Simulation summary

- D019 MoIr$_{3}$, Fe$_{\mathrm{Mo}}$ center, 1 in 6: r2SCAN cell parameter a 5.497 Å, c-axis lattice parameter 4.394 Å, mean distance between the dopant and its 12 nearest neighbours 2.735 Å, per-atom volume change ΔV/V$_{0}$ -0.564 %
- wolframite-type ScTaO$_{4}$, Si$_{\mathrm{O}}$ center (next to 2 Sc and 1 Ta), 1 in 16: PBEsol cell parameter a 4.784 Å, lattice parameter b 5.887 Å, c-axis lattice parameter 5.158 Å, mean distance between the dopant and its 3 nearest neighbours 2.264 Å, per-atom volume change ΔV/V$_{0}$ 4.630 %
- Na$_{2}$O$_{2}$ (space group P$\bar{6}$2m): AM05 cell parameter a 6.245 Å, c-axis lattice parameter 4.480 Å; vs measured: a = 6.22, c = 4.47 Å (hexagonal)
- Hf$_{2}$CSb (space group P6$_{3}$/mmc): r2SCAN cell parameter a 3.420 Å, c-axis lattice parameter 13.70 Å, D$_{calc}$ 11.74 g/cm^3, avg. NN distance r$_{NN}$ 2.475 Å
- ZrI3 (space group Pmmn): r2SCAN0 cell parameter a 6.716 Å, lattice parameter b 13.096 Å, c-axis lattice parameter 7.575 Å; vs measured: a = 6.679, b = 12.594, c = 7.292 Å (293 K, diffraction, on the paper's own axes)
- Sc$_{4}$In$_{3}$N$_{7}$ (space group I4/mmm): r2SCAN cell parameter a 3.235 Å, c-axis lattice parameter 32.13 Å, D$_{calc}$ 6.147 g/cm^3, avg. NN distance r$_{NN}$ 2.243 Å, minimum first-shell coordination distance d$_{min}$ of In 2.288 Å, distance from In to its farthest first-shell neighbor 2.353 Å
- Sn$_{3}$ZnO$_{4}$ (space group Amm2): r2SCAN+rVV10 cell parameter a 3.871 Å, lattice parameter b 7.416 Å, c-axis lattice parameter 9.506 Å, D$_{calc}$ 5.909 g/cm^3, avg. NN distance r$_{NN}$ 2.089 Å
- BaCa$_{4}$Cd (space group P4/mmm): r2SCAN cell parameter a 3.988 Å, c-axis lattice parameter 15.52 Å, D$_{calc}$ 2.758 g/cm^3, avg. NN distance r$_{NN}$ 3.647 Å, minimum first-shell coordination distance d$_{min}$ of Cd 3.337 Å, distance from Cd to its farthest first-shell neighbor 3.337 Å